First-principles data

Within HSE06, Tl4SnS3 (P4/ncc) is found to have a theoretical least direct gap of 0.88 eV, a theoretical band gap with spin-orbit coupling of 0.67 eV and a theoretical least direct gap with spin-orbit coupling of 0.75 eV.
Within HSE06, C$_{12}$H$_{14}$CoLiN$_{10}$O$_{2}$ (C2/c, monoclinic) is found to have a theoretical least direct gap of 6.11 eV and a theoretical band gap with spin-orbit coupling of 6.07 eV.
Within r2SCAN+rVV10, SrPuH$_{2}$Cl$_{8}$ (C2/m, monoclinic) is found to have a theoretical least direct gap of 1.22 eV and a theoretical band gap with spin-orbit coupling of 1.17 eV.
Sr$_{5}$Al$_{2}$Si$_{2}$N$_{8}$ (Pbcn, orthorhombic) was studied in HSE06, where its theoretical least direct gap equals 3.72 eV and its theoretical band gap with spin-orbit coupling equals 3.72 eV.
Within HSE06, AgCd3Hf3F20 (P63/m) is found to have a theoretical least direct gap of 2.85 eV.
GaSiAsSe (P3m1, trigonal) was studied in HSE06, where its theoretical least direct gap equals 1.83 eV and its theoretical band gap with spin-orbit coupling equals 1.44 eV.
Within HSE06, GePSe (Pnna, orthorhombic) is found to have a theoretical least direct gap of 2.41 eV and a theoretical band gap with spin-orbit coupling of 2.21 eV.
Within HSE06, LiGeBr$_{3}$ (R3c, rhombohedral) is found to have a theoretical least direct gap of 3.55 eV and a theoretical band gap with spin-orbit coupling of 3.45 eV.
Cu$_{2}$Al$_{6}$O$_{5}$(BO$_{3}$)$_{4}$ (Cm, monoclinic) was studied in r2SCAN, where its theoretical least direct gap equals 1.51 eV.
Rb$_{2}$Mg$_{2}$Te$_{3}$ (rubidium magnesium telluride) (C2/c, monoclinic) was studied in r2SCAN+rVV10, where its theoretical least direct gap equals 2.60 eV.
BiMg$_{2}$FeO$_{6}$ (bismuth magnesium iron oxide) (R3, rhombohedral) was studied in HSE06, where its theoretical least direct gap equals 2.51 eV.
Within r2SCAN, CaAg$_{2}$CuF$_{6}$ (calcium silver copper fluoride) (P2$_{1}$/c, monoclinic) is found to have a theoretical least direct gap of 1.45 eV.
Within r2SCAN+rVV10, Rb$_{3}$Bi$_{3}$NpS$_{8}$ (rubidium bismuth neptunium sulfide) (R$\bar{3}$m, rhombohedral) is found to have a theoretical least direct gap of 1.45 eV and a theoretical band gap with spin-orbit coupling of 1.08 eV.
Within HSE06, MgZnTe$_{2}$ (magnesium zinc telluride) (Pna2$_{1}$, orthorhombic) is found to have a theoretical least direct gap of 2.74 eV, a density of 4.56 g/cm³ and an energy above competing phases of 13 meV/atom.
CuIn$_{5}$S$_{8}$ (copper indium sulfide) (P$\bar{4}$2m, tetragonal) was studied in HSE06, where its theoretical least direct gap equals 1.54 eV. In the lab, CuIn5S8 (alloy, Fd-3m) shows a smallest direct gap of 1.62 eV (300 K, photoresponse edge of a surface barrier).
Within HSE06, Y$_{2}$CrTiO$_{6}$ (yttrium chromium titanium oxide) (P2$_{1}$/c, monoclinic) is found to have a theoretical least direct gap of 2.40 eV.